Simulation summary

With r²SCAN, we obtain for Sn4Pd in Ccce a compression modulus of 64 GPa. In the lab, it shows a bulk modulus of 89 GPa (powder).
Calculations on SnO2 in Pbcn (on the lattice of PbO2) with r²SCAN yield a computed Eg^dir of 0.363 eV. As measured, SnO2 (Pbcn) has a band gap of 3.74 eV (film, optical transmission).
Calculations on ZnSnCd2O4 in Pm (-1.2% biaxial strain in the (001) plane) with r²SCAN+D3(BJ) yield a longest Zn bond length in the first coordination shell of 2.013 Å and an out-of-plane strain ε⊥ for the (001) orientation of 1.658 %.
With r²SCAN, we obtain for Mg4K4H3F9 in Pm-3n a V/N of 13 Å^3/atom.
With GGA-PBEsol, we obtain for InAuTi6 in Pm-3 a magnetic moment per atom of 0.0 μB per atom.
With r²SCAN+rVV10, we obtain for KNiBr3 in I4/mcm a formation energy per atom of -1.2 eV/atom.
With r²SCAN+rVV10, we obtain for CaTl2 in P63/mmc a V/N of 28 Å^3/atom.
Calculations on Ni2Li3O5 in C2/m with r²SCAN yield a D_calc of 4.49 g/cc, an E_compound − E_competing phases of 12 meV/atom and a cohesion energy of 4.44 eV/atom.
Calculations on Ba2CdAs2 in Cmc21 (gap: HSE06, wavelength: 589, thickness: 500) with r²SCAN+rVV10 with independent particles and HSE06's gap yield a variation of the optical absorption onset with polarisation of 0.42 eV, an absorption coefficient at 589 nm of 9.00 per μm, a theoretical maximum solar cell efficiency for a film 500 nm thick of 26.4 % and an IPA optical dielectric constant of 9.37.
Calculations on SnAuDy in F-43m with r²SCAN (remark: 4f levels left out) yield a computed lowest direct bandgap of 1.13 eV.
Calculations on IrLiTe4 in P21/c with r²SCAN yield a D_calc of 7.92 g/cc, a cohesion energy of 3.43 eV/atom and a DOS(EF) of 0.03 per eV per atom.
With GGA-PBEsol, we obtain for MoB2 in P6/mmm (on the lattice of VB2) a near-Fermi-level density of states (DOS, window half-width ≈ 0.2 eV) of 0.394 states/eV per atom, a ⟨vF⟩ of 7.582 10⁵ m/s, an elastic stiffness c11 of 830.3 GPa, an elastic stiffness c12 of 301.8 GPa, an elastic stiffness c13 of 390.3 GPa and an elastic stiffness c33 of 743.3 GPa.